DFT (r2SCAN) run on BiPdIrO6 [P42nm] finished: magnitude of the Ir spin magnetic moment with spin-orbit coupling = 0.45 Bohr magnetons, total spin magnetic moment with spin-orbit coupling = 1.26 μB per formula unit
GFN1-xTB (tight binding) run on SiC [Cmmm], at 4 GPa finished: V/N = 14.8 A^3/atom [expt.: SiC (R3m) at ambient pressure: volume 10.36 Å³/atom (diffraction)]